Q: What does r2SCAN shifted to the HSE06 gap give for CsNd(SeO3)2 (C2/c)?
A: The refractive index extrapolated to infinite wavelength is 1.81, the optical dielectric constant is 3.28, the index of refraction n for 589 nm light is 1.84, the double refraction at long wavelengths is 0.098, the birefringence (λ = 589 nm) is 0.106 and the Abbe coefficient is 39.

In the lab, Ca2SiO4 (Pnma) shows a refractive index of 1.642 (powder, at 589 nm, least principal value, petrographic microscope) and a size of the birefringence of 0.012 (γ).
Task: estimate the r2SCAN shifted to the HSE06 gap result for γ-Ca2SiO4 (Pnma).
Answer: refractive index extrapolated to infinite wavelength 1.65, optical dielectric constant 2.74, index of refraction n for 589 nm light 1.67, double refraction at long wavelengths 0.008, birefringence (λ = 589 nm) 0.009 and Abbe coefficient 62

Q: What does r2SCAN shifted to the HSE06 gap give for Cs2TlAsF6 (Fm-3m)?
A: The refractive index extrapolated to infinite wavelength is 1.76, the optical dielectric constant is 3.09, the index of refraction n for 589 nm light is 1.81, the Abbe coefficient is 18, the optical absorption edge at 1 μm⁻¹ (direct transitions only) is 3.49 eV and the calculated absorption edge offset above Eg is 0.01 eV.

Task: estimate the r2SCAN+rVV10 shifted to the HSE06 gap result for Bi3InSe6 (Cmc2_1).
Answer: refractive index extrapolated to infinite wavelength 3.76, optical dielectric constant 14.1, index of refraction n for 589 nm light 5.10, double refraction at long wavelengths 0.199, birefringence (λ = 589 nm) 0.639 and optical absorption edge at 1 μm⁻¹ (direct transitions only) 1.64 eV

Task: estimate the r2SCAN+rVV10 shifted to the HSE06 gap result for C6H4O2NCl (P-1).
Answer: refractive index extrapolated to infinite wavelength 1.79, optical dielectric constant 3.21, index of refraction n for 589 nm light 1.84, double refraction at long wavelengths 0.471, birefringence (λ = 589 nm) 0.522 and Abbe coefficient 23

Task: estimate the r2SCAN shifted to the HSE06 gap result for NiGa2S4 (C2).
Answer: refractive index extrapolated to infinite wavelength 2.39, optical dielectric constant 5.73, index of refraction n for 589 nm light 2.57, double refraction at long wavelengths 0.117, birefringence (λ = 589 nm) 0.182 and optical absorption edge at 1 μm⁻¹ (direct transitions only) 2.47 eV

Q: What does r2SCAN shifted to the HSE06 gap give for Tl2YNpO8 (Cmmm)?
A: The refractive index extrapolated to infinite wavelength is 2.23, the optical dielectric constant is 4.97, the index of refraction n for 589 nm light is 2.36, the double refraction at long wavelengths is 0.235, the birefringence (λ = 589 nm) is 0.277 and the optical absorption edge at 1 μm⁻¹ (direct transitions only) is 2.82 eV.

Task: estimate the r2SCAN shifted to the HSE06 gap result for double perovskite Sr2LuReO6.
Answer: refractive index extrapolated to infinite wavelength 2.61, optical dielectric constant 6.81, index of refraction n for 589 nm light 1.07, double refraction at long wavelengths 0.716, birefringence (λ = 589 nm) 2.611 and optical absorption edge at 1 μm⁻¹ (direct transitions only) 1.47 eV

Task: estimate the r2SCAN shifted to the HSE06 gap result for Na2Cu(OH)4 (Pna2_1).
Answer: refractive index extrapolated to infinite wavelength 1.63, optical dielectric constant 2.65, index of refraction n for 589 nm light 1.66, double refraction at long wavelengths 0.003, birefringence (λ = 589 nm) 0.008 and Abbe coefficient 29

Q: What does r2SCAN+rVV10 shifted to the HSE06 gap give for Rb3Bi3US8 (R-3m)?
A: The refractive index extrapolated to infinite wavelength is 2.39, the optical dielectric constant is 5.73, the index of refraction n for 589 nm light is 2.53, the double refraction at long wavelengths is 0.225, the birefringence (λ = 589 nm) is 0.280 and the optical absorption edge at 1 μm⁻¹ (direct transitions only) is 2.99 eV.

Task: estimate the r2SCAN+rVV10 shifted to the HSE06 gap result for KIn2NpCl6 (R3).
Answer: refractive index extrapolated to infinite wavelength 1.82, optical dielectric constant 3.31, index of refraction n for 589 nm light 1.86, double refraction at long wavelengths 0.008, birefringence (λ = 589 nm) 0.013 and Abbe coefficient 27

Q: What does r2SCAN shifted to the HSE06 gap give for PbCd2ZnF8 (P2/m)?
A: The refractive index extrapolated to infinite wavelength is 1.62, the optical dielectric constant is 2.63, the index of refraction n for 589 nm light is 1.64, the double refraction at long wavelengths is 0.037, the birefringence (λ = 589 nm) is 0.038 and the Abbe coefficient is 40.

Q: What does r2SCAN shifted to the HSE06 gap give for Na6WP4 (P6_3mc)?
A: The refractive index extrapolated to infinite wavelength is 2.64, the optical dielectric constant is 7.00, the index of refraction n for 589 nm light is 4.12, the double refraction at long wavelengths is 0.043, the birefringence (λ = 589 nm) is 0.951 and the optical absorption edge at 1 μm⁻¹ (direct transitions only) is 1.92 eV.

Measurements on GdScO3 (Pnma) find a refractive index of 2.17 (film, ellipsometry at 400 nm).
Q: What does r2SCAN shifted to the HSE06 gap give for GdScO3 (Pnma)?
A: The refractive index extrapolated to infinite wavelength is 2.02, the optical dielectric constant is 4.08, the index of refraction n for 589 nm light is 2.05, the double refraction at long wavelengths is 0.046, the birefringence (λ = 589 nm) is 0.049 and the Abbe coefficient is 46.

Q: What does r2SCAN shifted to the HSE06 gap give for Sm5Tb3N8 (R-3m)?
A: The refractive index extrapolated to infinite wavelength is 3.44, the optical dielectric constant is 11.8, the index of refraction n for 589 nm light is 2.78, the double refraction at long wavelengths is 0.005, the birefringence (λ = 589 nm) is 0.001 and the optical absorption edge at 1 μm⁻¹ (direct transitions only) is 0.84 eV.

Task: estimate the r2SCAN+rVV10 shifted to the HSE06 gap result for C26H37ClO6SSi (P1).
Answer: refractive index extrapolated to infinite wavelength 1.66, optical dielectric constant 2.74, index of refraction n for 589 nm light 1.68, double refraction at long wavelengths 0.062, birefringence (λ = 589 nm) 0.067 and Abbe coefficient 37

Task: estimate the r2SCAN+rVV10 shifted to the HSE06 gap result for Tl2HgSiS4 (I-42m).
Answer: refractive index extrapolated to infinite wavelength 2.73, optical dielectric constant 7.46, index of refraction n for 589 nm light 3.08, double refraction at long wavelengths 0.214, birefringence (λ = 589 nm) 0.213 and optical absorption edge at 1 μm⁻¹ (direct transitions only) 2.44 eV

Task: estimate the r2SCAN+rVV10 shifted to the HSE06 gap result for CsGaThS4 (P21/m).
Answer: refractive index extrapolated to infinite wavelength 2.27, optical dielectric constant 5.16, index of refraction n for 589 nm light 2.38, double refraction at long wavelengths 0.099, birefringence (λ = 589 nm) 0.127 and Abbe coefficient 16

Task: estimate the r2SCAN shifted to the HSE06 gap result for K2AuOH (P2_1/m).
Answer: refractive index extrapolated to infinite wavelength 1.98, optical dielectric constant 3.91, index of refraction n for 589 nm light 2.15, double refraction at long wavelengths 0.149, birefringence (λ = 589 nm) 0.288 and Abbe coefficient 6.6

Task: estimate the r2SCAN+rVV10 shifted to the HSE06 gap result for CsTlY2S4 (P-6m2).
Answer: refractive index extrapolated to infinite wavelength 2.36, optical dielectric constant 5.58, index of refraction n for 589 nm light 2.49, double refraction at long wavelengths 0.018, birefringence (λ = 589 nm) 0.023 and Abbe coefficient 13

Q: What does r2SCAN+rVV10 shifted to the HSE06 gap give for KInSe (Cmcm)?
A: The refractive index extrapolated to infinite wavelength is 3.39, the optical dielectric constant is 11.5, the double refraction at long wavelengths is 2.253, the birefringence (λ = 589 nm) is 1.690 and the optical absorption edge at 1 μm⁻¹ (direct transitions only) is 0.64 eV.

Task: estimate the r2SCAN shifted to the HSE06 gap result for β-SnF2 (P2_12_12_1).
Answer: refractive index extrapolated to infinite wavelength 1.81, optical dielectric constant 3.26, index of refraction n for 589 nm light 1.86, double refraction at long wavelengths 0.036, birefringence (λ = 589 nm) 0.044 and Abbe coefficient 21

Task: estimate the r2SCAN shifted to the HSE06 gap result for LiAg2SbCl6 (R3).
Answer: refractive index extrapolated to infinite wavelength 2.04, optical dielectric constant 4.18, index of refraction n for 589 nm light 2.12, double refraction at long wavelengths 0.040, birefringence (λ = 589 nm) 0.046 and Abbe coefficient 17

Task: estimate the r2SCAN shifted to the HSE06 gap result for Tl2PbTa2O7 (I4/mmm).
Answer: refractive index extrapolated to infinite wavelength 2.36, optical dielectric constant 5.56, index of refraction n for 589 nm light 2.46, double refraction at long wavelengths 0.002, birefringence (λ = 589 nm) 0.017 and Abbe coefficient 18